First-principles data

1. B2 strontium oxide: N12 mean atomic volume 14.7 Å^3/atom [experiment: SrO (Fm-3m): volume 14.99 Å³/atom (diffraction)]